Simulation summary

cuprite (Cu<sub>2</sub>O) | r²SCAN | heat capacity at 50 K and constant volume: 26.7 J/(mol K) | heat capacity at 100 K and constant volume: 40.5 J/(mol K) | heat capacity at 200 K and constant volume: 53.4 J/(mol K) | heat capacity at 298 K and constant volume: 61.5 J/(mol K) | heat capacity at 600 K and constant volume: 70.5 J/(mol K) | heat capacity at 1000 K and constant volume: 73.2 J/(mol K) [lab value: heat capacity = 63.64 J/(mol K) (cuprite, 298 K)]
orthorhombic Zr<sub>4</sub>CoN<sub>2</sub> [Cmcm, #63] | r²SCAN | E above hull: 1 meV atom⁻¹ | cohesion energy: 6.54 eV per atom | electronic density of states at the Fermi level N(E<sub>F</sub>): 0.42 per eV per atom | bare electronic specific heat coefficient γ: 6.93 mJ/(mol K²) | D<sub>calc</sub>: 7.14 g cm⁻³
a-Ti<sub>23.9</sub>Bi<sub>11.3</sub>O<sub>64.8</sub> | r2SCAN+rVV10 (remark: a learned potential made the glass) | vibrational entropy S<sub>vib</sub> at 300 K: 2.50 k_B per atom | ZPE: 66.9 meV atom⁻¹
rutile RuO<sub>2</sub>, shear strain of +2.25% between the [100] and [001] directions | PBEsol+DMFT | electronic specific heat coefficient C<sub>el</sub>/T: 14.070 mJ/(mol K²) [lab value: RuO2 (P42/mnm): Sommerfeld coefficient = 5.13 mJ/(mol K²) (from 1.1 to 10 K, from the heat capacity, on a single crystal)]
tetragonal Ag<sub>2</sub>MnGeS<sub>4</sub> [I-4, #82] | r²SCAN | heat capacity at 50 K and constant volume: 67.2 J/(mol K) | heat capacity at 100 K and constant volume: 116.0 J/(mol K) | heat capacity at 200 K and constant volume: 165.6 J/(mol K) | heat capacity at 298 K and constant volume: 182.4 J/(mol K) | heat capacity at 600 K and constant volume: 195.2 J/(mol K) | heat capacity at 1000 K and constant volume: 197.6 J/(mol K)
Ti4NbN2 [R-3m] | r²SCAN | E above hull: 81 meV atom⁻¹ | cohesion energy: 6.13 eV per atom | electronic density of states at the Fermi level N(E<sub>F</sub>): 0.55 per eV per atom | bare electronic specific heat coefficient γ: 9.10 mJ/(mol K²) | D<sub>calc</sub>: 5.58 g cm⁻³
orthorhombic Pd<sub>4</sub>InGe [Pnma, #62] | r²SCAN | E above hull: 30 meV atom⁻¹ | cohesion energy: 4.29 eV per atom | electronic density of states at the Fermi level N(E<sub>F</sub>): 0.35 per eV per atom | bare electronic specific heat coefficient γ: 5.04 mJ/(mol K²) | D<sub>calc</sub>: 10.56 g cm⁻³
hexagonal BaNiSbH<sub>2</sub> [P6<sub>3</sub>/mmc, #194] | r²SCAN | E above hull: 0.0 meV atom⁻¹ | cohesion energy: 3.36 eV per atom | electronic density of states at the Fermi level N(E<sub>F</sub>): 0.32 per eV per atom | bare electronic specific heat coefficient γ: 3.80 mJ/(mol K²) | D<sub>calc</sub>: 6.17 g cm⁻³ | ΔH<sub>f</sub> (incl. SOC): -0.580 eV per atom
tetragonal Y<sub>5</sub>AuIn<sub>4</sub> [P4/mmm, #123] | r²SCAN | E above hull: 27 meV atom⁻¹ | cohesion energy: 4.03 eV per atom | electronic density of states at the Fermi level N(E<sub>F</sub>): 0.60 per eV per atom | bare electronic specific heat coefficient γ: 14.1 mJ/(mol K²) | D<sub>calc</sub>: 7.07 g cm⁻³ | ΔH<sub>f</sub> (incl. SOC): -0.678 eV per atom
tetragonal Lu<sub>2</sub>CuO<sub>4</sub> [I4/mmm, #139], lattice fixed to that of Gd<sub>2</sub>CuO<sub>4</sub> | PBEsol+DMFT | electronic specific heat coefficient C<sub>el</sub>/T: 4.011 mJ/(mol K²)
HoTi3Sn [Pmma] | PET-OMat, harmonic, on a structure that the potential relaxed and DFT didn't | ω<sub>upper</sub>/ω<sub>lower</sub> of the lowest phonon gap (MLIP, 1 if none): 1 | ZPE (MLIP): 28.3 meV atom⁻¹ | vibrational entropy at 298 K by a learned potential: 177.5 J/(mol K)
trigonal Mg<sub>2</sub>ZnBi<sub>2</sub> [P3m1, #156] | r2SCAN+rVV10 | E above hull: 49 meV atom⁻¹ | cohesion energy: 2.24 eV per atom | electronic density of states at the Fermi level N(E<sub>F</sub>): 0.10 per eV per atom | bare electronic specific heat coefficient γ: 1.25 mJ/(mol K²) | D<sub>calc</sub>: 6.76 g cm⁻³ | ΔH<sub>f</sub> (incl. SOC): -0.141 eV per atom
cubic NbRhCoGa(1 1 0) surface [F-43m, #216], 8.6 Å slab | PBEsol+DMFT | electronic specific heat coefficient C<sub>el</sub>/T: 13.968 mJ/(mol K²)
monoclinic CoPt<sub>2</sub>Ni<sub>3</sub> [Cm, #8] | PBEsol+DMFT | electronic specific heat coefficient C<sub>el</sub>/T: 124.56 mJ/(mol K²)
hexagonal WMo<sub>3</sub>Te<sub>2</sub>S<sub>6</sub> [P-6m2, #187] | r2SCAN+rVV10 | E above hull: 63 meV atom⁻¹ | cohesion energy: 4.89 eV per atom | electronic density of states at the Fermi level N(E<sub>F</sub>): 0.06 per eV per atom | bare electronic specific heat coefficient γ: 1.8 mJ/(mol K²) | D<sub>calc</sub>: 6.45 g cm⁻³ | ΔH<sub>f</sub> (incl. SOC): -0.729 eV per atom
monoclinic Mg<sub>3</sub>MnPd<sub>6</sub> [P2<sub>1</sub>/m, #11] | r²SCAN | E above hull: 32 meV atom⁻¹ | cohesion energy: 3.88 eV per atom | electronic density of states at the Fermi level N(E<sub>F</sub>): 0.28 per eV per atom | bare electronic specific heat coefficient γ: 6.7 mJ/(mol K²) | D<sub>calc</sub>: 8.28 g cm⁻³